chalcopyrite copper indium ditelluride, under 1.5 GPa pressure | PET-OMAD-S (machine-learned potential) | single-crystal elastic constant C44: 25.68 GPa | ν_VRH: 0.356 | speed of sound (longitudinal, polycrystalline): 3.580 km s⁻¹ | polycrystalline transverse sound velocity: 1.691 km s⁻¹ | θD from the mean sound velocity: 184.6 K [experiment: CuInTe2 (I-42d) at ambient pressure: longitudinal speed of sound 3.516 km/s (polycrystal, 295 K, ultrasonic pulse-echo), transverse speed of sound 1.853 km/s (polycrystal, 295 K, ultrasonic pulse-echo), Debye temperature 195.1 K (T to 0 K limit); CuInTe2 (I-42d) at ambient pressure: Poisson's ratio 0.313]